First-principles data

r²SCAN+U run on CaLa3Mn4O12 (Pm) finished: average volume per atom = 12 Å^3/atom
rev-vdW-DF2 run on ZrP2O6H2 (P-3m1) finished: average volume per atom = 13 Å^3/atom [experimental value: volume 12.89 Å³/atom (diffraction)]
r²SCAN+rVV10 run on Na2UO4 (C2/m) finished: average volume per atom = 16 Å^3/atom [experimental value: Na2UO4 (Pccn): volume 14.49 Å³/atom (diffraction)]
DFT-LDA run on Hf4CN3 (Cmmm) finished: average volume per atom = 11 Å^3/atom